Calculated properties

Within HSE06 hybrid DFT, MgTe (space group #216) is found to have a calculated smallest direct band-gap energy Eg,dir of 3.33 eV, a calculated electronic band gap Eg with SOC included of 3.05 eV and a calculated direct gap Eg,dir with spin-orbit coupling included of 3.05 eV. Measurements on it find a band gap of 3.5 eV (quoted in the Experimental column of Table 1).

Ca2Ir4AlGe3 (space group #115) was studied in r2SCAN meta-GGA, where its mean Bader effective charge QB of Ca equals 1.44 e, its mean Bader effective charge QB of Ir equals -1.44 e, its mean Bader effective charge QB of Al equals 1.99 e and its mean Bader effective charge QB of Ge equals 0.30 e.